## Sc2Co3Sn (space group P63/mmc)
r2SCAN meta-GGA results
partial DOS of Sc 3d states at E$_F$ per eV and Sc atom: 0.59
partial DOS of Co 3d states at E$_F$ per eV and Co atom: 0.44
partial DOS of Sn 5s states at E$_F$ per eV and Sn atom: 0.018
partial DOS of Sn 5p states at E$_F$ per eV and Sn atom: 0.24

## AlCu$_2$BS$_4$ (space group I$\bar{4}$, no. 82)
r2SCAN meta-GGA results
centre of the most intense infrared absorption band: 602 cm-1
maximum IR mode intensity: 1124 km/mol
total infrared intensity: 2834 km/mol
highest infrared-active longitudinal optical mode frequency: 631 cm-1

## Sr2InGaO5 (space group Cmc21)
r2SCAN meta-GGA results
nearest-neighbour bond length d(Ga–O): 1.84 Å
nearest-neighbour bond length d(In–O): 2.17 Å
nearest-neighbour bond length d(Sr–O): 2.49 Å

## PuCdKTe$_3$ (space group Cmcm, no. 63)
r2SCAN+rVV10 results
potassium electric field gradient (V$_{zz}$): 0.33 ×10²¹ V/m²
K-site field-gradient asymmetry parameter: 0.88
magnitude of the K quadrupole coupling constant: 0.480 MHz
highest ν$_{NQR}$(K): 0.269 MHz
cadmium electric field gradient (V$_{zz}$): -5.15 ×10²¹ V/m²
Cd-site field-gradient asymmetry parameter: 0.50

## ordered MgSn$_{0.5}$Ge$_{0.5}$P$_2$ (space group I$\bar{4}$, no. 82)
r2SCAN meta-GGA results
slope of E$_g$(T) at room temperature from lattice expansion alone: 0.00 meV/K
lattice expansion contribution to the zero-point renormalization of the band gap: 1 meV
thermal expansion (TE) correction to the static-lattice bandgap at room temperature: 2 meV

## MnTlNa$_2$O$_4$ (space group P2/m, no. 10)
r2SCAN+U results
nearest-neighbour bond length d(Mn–O): 1.92 Å
nearest-neighbour bond length d(Tl–O): 2.18 Å
nearest-neighbour bond length d(Na–O): 2.32 Å

## PaPdCu4 (space group F-43m)
r2SCAN meta-GGA results
ε$_2$ at 3 eV excluding the intraband (Drude) term: 18
ε$_2$ at 5 eV excluding the intraband (Drude) term: 14

## SnAl$_7$Mn$_3$TlTe$_{16}$ (space group P1, no. 1)
HSE06 hybrid DFT results
formation energy per atom: -0.52 eV atom⁻¹

## MgNiCuZn (space group F-43m), at 10 GPa
r2SCAN meta-GGA results
electronic DOS in a window of about ±0.2 eV centered on the Fermi energy: 0.378 states/eV per atom
mean Fermi velocity ⟨v$_F$⟩: 8.415 10⁵ m/s

## PtCa$_2$Si$_2$ (space group C2/m, no. 12)
r2SCAN meta-GGA results
partial DOS of Ca 3d states at E$_F$ per eV and Ca atom: 0.25
partial DOS of Pt 5d states at E$_F$ per eV and Pt atom: 0.24
partial DOS of Si 3p states at E$_F$ per eV and Si atom: 0.37

## ZnBaOS (space group Cmcm, no. 63)
DFT (PBE) results
mean atomic volume: 20.0 Å3/atom
experimental value: volume 19.47 Å³/atom (240 K, diffraction)

## AlPtTeO$_6$ (space group P4$_2$nm, no. 102)
r2SCAN meta-GGA results
average Bader volume of Pt: 12.6 Å3
average Bader volume of Al: 3.4 Å3
average Bader volume of Te: 10.6 Å3
average Bader volume of O: 11.9 Å3